{"compound": "BaTe", "space_group": "Pm-3m, No. 221", "system": "at a pressure of 6 GPa", "lab value": "BaTe (Fm-3m) at ambient pressure: volume = 42.62 Å³/atom (diffraction)", "method": "WC", "volume [Å³ per atom]": 32.1}
{"compound": "Tl2Nb4O11", "space_group": "P21/m", "method": "r²SCAN", "volume [Å³ per atom]": 16.6}
{"compound": "Y7Ir2Te2", "space_group": "Imm2", "method": "r²SCAN", "volume [Å³ per atom]": 27.0}
{"compound": "GaPt3Sr2Ge4", "space_group": "P-4m2, No. 115", "method": "r²SCAN", "volume [Å³ per atom]": 19.9}
{"compound": "Ir2Bi2Te3", "space_group": "R-3m, No. 166", "method": "r2SCAN+D4", "volume [Å³ per atom]": 26.4}
{"compound": "CoGd", "space_group": "P63/mmc, No. 194", "method": "r²SCAN", "volume [Å³ per atom]": 21.4}
{"compound": "SO2", "space_group": "I41/amd, No. 141", "lab value": "SO2 (Aea2): volume = 18.45 Å³/atom (143 K, diffraction)", "method": "vdW-DF2", "volume [Å³ per atom]": 12.8}
{"compound": "Al4AuPd3La2", "space_group": "P-4m2, No. 115", "method": "r²SCAN", "volume [Å³ per atom]": 20.1}
{"compound": "CSe", "space_group": "Pnma, No. 62", "method": "HSE06+D3", "volume [Å³ per atom]": 33.1}
{"compound": "Ga2FeSe4", "space_group": "P-42m, No. 111", "method": "r²SCAN", "remark": "not the ground state", "volume [Å³ per atom]": 24.2}
{"compound": "NpTl2CsCl6", "space_group": "P21/c, No. 14", "method": "r2SCAN+U", "volume [Å³ per atom]": 36.0}
{"compound": "ordered Zn2Ga0.5Al0.5", "space_group": "Pmmm, No. 47", "method": "r²SCAN", "volume [Å³ per atom]": 15.2}